HgBiSb [C2/m, No. 12]; optB88-vdW; density of states within about 0.2 eV of the Fermi level 0.342 states/eV per atom
CaFe2O4-type MgAl2O4; the RPA on formation and cohesion (on r²SCAN's orbitals); cohesive energy by the RPA 5.78 eV per atom; formation energy by the RPA -3.27 eV per atom [expt.: MgAl2O4 (Fd-3m): cohesive energy 6.101 eV per atom; MgAl2O4 (spinel, Fd-3m): formation enthalpy -2299.3 kJ/mol (298 K)]
Mn5(SO3)2(SO4)(OH)4·2H2O [P21/m]; r²SCAN+U; hole mass (along c) 17 m_e; hole mass (along b) 24 m_e; hole mass (normal to the bc plane) 46 m_e
ZnO [P42/mnm, No. 136]; r²SCAN; lowest optical phonon at the zone centre (negative if imaginary) 49.13 cm⁻¹
ScPd2Zn [Fm-3m]; r²SCAN; permittivity at 633 nm (ε1) -1.9; permittivity at 633 nm (ε2) 7.3
InSe(0001) [P63/mmc]/BaMg2Sb2(0001) [P-3m1]; r²SCAN+rVV10; work of separation 0.318 J/m²; shortest distance across 3.05 Å; interface dipole 0.285 eV
Gd2SnS5 [Pbam, No. 55]; r²SCAN; rms displacement at 298 K (S, a) 0.086 Å; rms displacement at 298 K (S, b) 0.085 Å; rms displacement at 298 K (S, c) 0.082 Å
2H-MoTe2 [P63/mmc, No. 194], molybdenum-site promethium; r²SCAN+rVV10 with HSE06 band edges (remark: further charges may be stable); zero phonon line (electron capture at charge 0) 0.74 eV; relaxation energy (electron capture at charge 0) 0.08 eV; emission peak if radiative (electron capture at charge 0) 0.66 eV; emission width at 300 K (electron capture at charge 0) 0.15 eV
ErPO4 [I41/amd]; r²SCAN; volume 11.6 Å³/atom [expt.: volume 11.73 Å³/atom (diffraction)]
TiCoRuSi [F-43m]; r²SCAN; interband ε2 (0.5 eV) 28; interband ε2 (0.75 eV) 17; interband ε2 (1 eV) 5.3; interband ε2 (1.25 eV) 8.5; interband ε2 (1.5 eV) 13; interband ε2 (2 eV) 12
MnRhAsO6 [P-31c]; r²SCAN+U; states at the Fermi level 0.41 per eV per atom
CuRuO(AsO4) [P-1]; r²SCAN; formation energy -1.08 eV/atom
Cu6SnMoS8 [F-43m, No. 216], pressurized to 6 GPa; LC-ωPBE; theoretical band gap 6.35 eV
CaV2O6 [C2/m], Mo on V's site; r²SCAN with HSE06 band edges (remark: further charges may be stable); zero phonon line (hole capture at charge 0) 3.32 eV; relaxation energy (hole capture at charge 0) 0.48 eV; mean phonon energy (hole capture at charge 0) 92 meV; emission peak if radiative (hole capture at charge 0) 2.85 eV
Zr2Ta2MoC5 [Cm, No. 8], tantalum-site tin (site 1 of 2), 1 out of 6; r²SCAN; density of states within about 0.4 eV of the Fermi level 0.308 states/eV per atom
Sr2HfZrO6 [Fm-3m, No. 225]; r²SCAN; electron density of states mass 1.4 m_e; effective density of conduction states at 300 K 4.3e+19 per cm³; distance to the next conduction band 0.00 eV; hole mass 2.0 m_e; hole density of states mass 5.9 m_e; effective density of valence states at 300 K 3.6e+20 per cm³
Cr5Ir [P4/mmm, No. 123]; r²SCAN (remark: doubtful); density of states within about 0.2 eV of the Fermi level 0.770 states/eV per atom; spin polarisation near the Fermi level 88.55 %; largest spin moment on one atom 2.775 μB
MgAs2 [I4122, No. 98], holes in the valence band; r²SCAN + SOC; Seebeck coefficient at 300 K (doping 1e+18 per cm³) 384 μV/K; Seebeck coefficient at 300 K (doping 1e+19 per cm³) 197 μV/K; Seebeck coefficient at 300 K (doping 1e+20 per cm³) 68 μV/K; Seebeck coefficient at 300 K (doping 1e+21 per cm³) 49 μV/K
TlGeClF2 [P21/m, No. 11]; r²SCAN+rVV10; electron mass (along b) 0.95 m_e; electron mass (at 19° from the normal to the bc plane) 1.1 m_e; electron mass (at 19° from c) 1.2 m_e
Ba2CuTeO6 [I4/mmm, No. 139]; r²SCAN shifted to the HSE06 gap; refractive index at 589 nm (across c) 2.24; refractive index at 589 nm (along c) 2.07
La3AgSiS7 [P63, No. 173], holes in the valence band; HSE06 + SOC; Seebeck coefficient at 600 K (doping 1e+18 per cm³) 698 μV/K; Seebeck coefficient at 600 K (doping 1e+19 per cm³) 500 μV/K; Seebeck coefficient at 600 K (doping 1e+20 per cm³) 305 μV/K; Seebeck coefficient at 600 K (doping 1e+21 per cm³) 123 μV/K
FePtCu2 [Pmm2, No. 25]; r²SCAN + SOC; orbital moments (spins along a, Pt) 0.068 μB
Ca7CrN6 [Pbcn]; r²SCAN; electron mass (along c) 2.3 m_e; electron mass (along a) 3.1 m_e; electron mass (along b) 5.2 m_e
KSnAsS5 [Pbam, No. 55]; r²SCAN+rVV10; mean on site force constant (K) 25 N/m; mean on site force constant (Sn) 175 N/m; mean on site force constant (As) 191 N/m; mean on site force constant (S) 133 N/m